Computed values

orthorhombic Li4TiS4 (I222, orthorhombic)
functional: DFT-HSE06
computed least direct gap: 2.20 eV

SrAl2Si2 (P-3m1)
functional: DFT (LDA)
volume: 22 Å³/atom

cubic Li2PtZn (F-43m, cubic)
functional: DFT-PBEsol
net magnetic moment: 0.0 μB/atom

orthorhombic CaFeO2 (Cmmm, orthorhombic)
functional: DFT-PBE
remark: not the ground state
formation energy: -1.8 eV/atom

orthorhombic YCuSi2 (Cmcm, orthorhombic)
functional: DFT-r2SCAN
net magnetic moment: 0.0 μB/atom

Ca2SnGeTe4 (Cmc21)
functional: DFT-HSE06
computed least direct gap: 1.05 eV

zinc-doped GaP with a dopant concentration of 10^16.8 cm⁻³, annealed at 500 °C after growth at 850 °C, an anion share of 0.25 and a hydrogen partial pressure of 10^−2 bar
functional: HSE (33% exact exchange) defect energies in mass action
log10 of the holes per cm³: 16.78
log10 of the solubility per cm³: 18.93
supersaturation: -0.905 eV

tetragonal Er2Pd2In (P4/mbm, tetragonal)
functional: DFT-PBE
volume: 22 Å³/atom

cubic perovskite CsMgCl3 (Pm-3m)
functional: r2SCAN+rVV10
density: 3.42 g/cm³
energy above competing phases: 13 meV/atom
cohesive energy: 3.64 eV/atom
experimental value: CsMgCl3 (hexagonal, CsNiCl3 type, P63/mmc): density = 3.07 g/cm³ (single crystal, directly measured density)

monoclinic Na2LiAuTe2 (C2/c, monoclinic)
functional: G0W0@r2SCAN (with r2SCAN's spin-orbit coupling added)
computed least direct gap by G0W0 with spin-orbit coupling: 3.38 eV
computed excess of the least direct gap over the band gap by G0W0 with spin-orbit coupling: 0.23 eV

ideal beta-cristobalite GeO2
functional: DFT-HSE06
computed smallest direct gap: 5.188 eV
experimental value: GeO2 (rutile, P42/mnm): band gap = 4.68 eV (10 K, optical absorption)

tetragonal ordered In0.5Al0.5F2 (P-42_1m, tetragonal)
functional: r2SCAN+rVV10
density: 4.49 g/cm³
cohesive energy: 4.85 eV/atom